In the laboratory, LuRhO3 (Pnma, 20 atoms per cell, synchrotron X-ray powder diffraction) shows a unit cell volume of 220.8 Å³.
In the laboratory, Li2SnS3 (C2/c, Z = 8, 296 K, diffraction) shows a unit cell volume of 866.6 Å³.
In the laboratory, La3MnGaSe7 (P63, Z = 2, 293 K, diffraction) shows a unit cell volume of 616.3 Å³.
In the laboratory, Na3Nd14Ru6O36 (R-3c, hexagonal axes, 354 atoms per cell, 293 K, diffraction) shows a unit cell volume of 4495 Å³.